[DFT (r2SCAN)] HfRhBi in F-43m: mean on site force constant (Hf) = 164 N/m, mean on site force constant (Rh) = 175 N/m, mean on site force constant (Bi) = 180 N/m
[HSE06 + SOC] Cu2GaAlTe4 in I-42m, electrons: highest power factor over relaxation time (300 K) = 4.5 ×10¹⁰ W/(m K² s), highest power factor over relaxation time (600 K) = 14 ×10¹⁰ W/(m K² s), highest power factor over relaxation time (900 K) = 29 ×10¹⁰ W/(m K² s)
[DFT (r2SCAN)] MnRhPdGa in I-4m2: log moment slope with log volume = 0.40, hydrostatic bulk modulus = 177 GPa
[DFT (r2SCAN)] Sc3Ru2PdGa3 in P-62m: formation energy = -0.68 eV per atom
[hybrid DFT (HSE06)] Pb5Sn2Te7 in Immm: computed smallest direct gap = 0.800 eV
[DFT (r2SCAN)] N-terminated diamond(110)/Ni2In3 interface: interface energy = 6.37 J/m²
[DFT (r2SCAN)] Ta2Co in I4/mcm, +1.6% [001] uniaxial strain: energy relative to the unstrained cell = 4.060 meV/atom, uniaxial stress, positive in tension = 5.040 GPa
[DFT (r2SCAN)] Co2B (dicobalt boride) in Pnma: states at the Fermi level per eV per atom of its element (Co 3d) = 1.08, states at the Fermi level per eV per atom of its element (B 2p) = 0.19
[r2SCAN+U] Pu2F5 in Ibam: mean Bader charge (Pu) = 2.04 e, mean Bader charge (F) = -0.82 e
[DFT (r2SCAN)] VNiRhPt in I-4m2: states at the Fermi level = 0.82 per eV per atom
[BEEF-vdW] BeScAlSe4 in I-4: mean electron effective mass = 0.98 electron masses
[r2SCAN+rVV10] BeCdSi2P4 in I-42m: bulk modulus = 93 GPa
[DFT (r2SCAN)] Y3MgCu8 in R3m: computed band gap = 0.00 eV
[DFT (r2SCAN)] CsPO2N2H4 in P43212: mean Bader basin volume (Cs) = 34.4 Å³, mean Bader basin volume (P) = 3.2 Å³, mean Bader basin volume (O) = 18.5 Å³, mean Bader basin volume (N) = 17.0 Å³, mean Bader basin volume (H) = 3.2 Å³
[MACE-MPA-0 (machine-learned potential)] NaInI4 (sodium tetraiodoindate) in I-4: volume = 52.8 Å³ per atom [experimental value: NaInI4 (P21/c): volume = 42.34 Å³/atom (diffraction)]
[DFT (r2SCAN)] Y2Mg3Au2 in C2/m: colour CIELAB (L*) = 82, colour CIELAB (a*) = 1, colour CIELAB (b*) = 6, colour CIELAB (C*) = 6
[DFT (r2SCAN)] Ca2Mo3O8 in P63mc, temperature: 300, grain: 20: lattice thermal conductivity in its best direction at 300 K by the Boltzmann equation in r2SCAN = 8.08 W/(m K), mean lattice thermal conductivity with one isotope of each element at 300 K by the Boltzmann equation in r2SCAN = 8.05 W/(m K), share of the heat-carrying phonons' scattering that is by four-phonon collisions at 300 K by the Boltzmann equation in r2SCAN = 2.2 %, free path beyond which half of the heat is carried at 300 K by the Boltzmann equation in r2SCAN = 41.9 nm, lattice thermal conductivity along a at 300 K by the Boltzmann equation in r2SCAN = 8.08 W/(m K), lattice thermal conductivity along b at 300 K by the Boltzmann equation in r2SCAN = 8.08 W/(m K)
[DFT (PBEsol)] ZrCr2Se in Cmcm (remark: not the ground state; doubtful): density of states within about 0.4 eV of the Fermi level = 0.895 states/eV per atom
[DFT (r2SCAN)] Al2SiS in I-42d: density = 2.20 g/cm³, energy above competing phases = 78 meV/atom, cohesive energy = 4.14 eV/atom
[DFT (r2SCAN)] HfTi4Zn in P4/mmm (remark: metallic, and in good metals electrons carry most of the heat): bulk over shear modulus = 2.44, longitudinal sound speed = 5.07 km/s, transverse sound speed = 2.61 km/s, mean sound speed = 2.92 km/s, Debye temperature = 335 K, minimum lattice thermal conductivity = 0.85 W/(m K)
[DFT (r2SCAN)] LaAuGa in C2/m: nearest neighbours (Ga–Ga) = 2.53 Å, nearest neighbours (Au–Ga) = 2.65 Å, nearest neighbours (La–Au) = 3.17 Å
[Boltzmann equation in the hybrid HSE06] CuBe2O3 in P42/mmc, temperature: 300: mean width of the phonons, as a share of their frequency, at 300 K by the Boltzmann equation in HSE06 = 0.37 %, share of the lattice thermal conductivity that is tunnelling between modes at 300 K by the Boltzmann equation in HSE06 = 0.50 %
[r2SCAN and r2SCAN+rVV10] In2AlAsSe3 in Cm (remark: signs depend on the cell's orientation): Pockels coefficient (r42) = -5.50 pm/V, Pockels coefficient (r23) = -4.22 pm/V, Pockels coefficient (r11) = 3.77 pm/V, Pockels coefficient (r31) = -1.97 pm/V, Pockels coefficient (r51) = 1.89 pm/V, Pockels coefficient (r53) = -1.69 pm/V
[a photovoltaic cell's simulation (drift-diffusion, with HSE06's gap and AMSET on r2SCAN's bands)] Cs2Pt3Se4 in Fmmm: cell efficiency under the laser at 520 nm = 0.00 %
[DFT (r2SCAN)] MgTaRuIr in F-43m: bulk over shear modulus = 1.75, longitudinal sound speed = 5.48 km/s, transverse sound speed = 3.12 km/s, mean sound speed = 3.47 km/s, Debye temperature = 418 K, minimum lattice thermal conductivity = 1.1 W/(m K)
[rVV10] Mg2In2S2Se3 in P-3m1: lowest optical phonon at the zone centre (negative if imaginary) = 22.92 cm⁻¹
[DFT (r2SCAN)] Y2PdPt3Al4 in P-4m2: interband ε2 (3 eV) = 5.8, interband ε2 (5 eV) = 7.3
[r2SCAN+U+rVV10] K2CdFeCl6 in P-1: field gradient Vzz (K) = -1.20 ×10²¹ V/m², field gradient's asymmetry (K) = 0.17, quadrupole coupling size (K) = 1.75 MHz, highest NQR line (K) = 0.877 MHz, field gradient Vzz (Cd) = -2.62 ×10²¹ V/m², field gradient's asymmetry (Cd) = 0.20
[r2SCAN+U] HgPuRuO6 in C2/c: field gradient Vzz (Ru) = -2.19 ×10²¹ V/m², field gradient's asymmetry (Ru) = 0.28, quadrupole coupling size (Ru) = 24.4 MHz, highest NQR line (Ru) = 7.20 MHz
[DFT (PBEsol)] TiSb2 (titanium diantimonide) in P4/nmm: resistivity from phonons at 300 K (in the basal plane) = 46.48 μΩ cm, resistivity from phonons at 300 K (along c) = 255.4 μΩ cm, electron-phonon coupling constant λ = 0.624, electrons' mean free path at 300 K = 3.674 nm
[DFT (r2SCAN)] In3Ga3Sb2As2P2 in Cm: highest zone-centre vibration of the computed cell = 335.2 cm⁻¹, energy of mixing from In3Ga3Sb2P4 and In3Ga3Sb2As4 in the Cm structure = -2.515 meV/atom
[r2SCAN+rVV10] TiSnS3 in P21/m: field gradient Vzz (Ti) = -1.10 ×10²¹ V/m², field gradient's asymmetry (Ti) = 0.34, quadrupole coupling size (Ti) = 6.56 MHz, highest NQR line (Ti) = 1.39 MHz, field gradient Vzz (Sn) = 9.53 ×10²¹ V/m², field gradient's asymmetry (Sn) = 0.89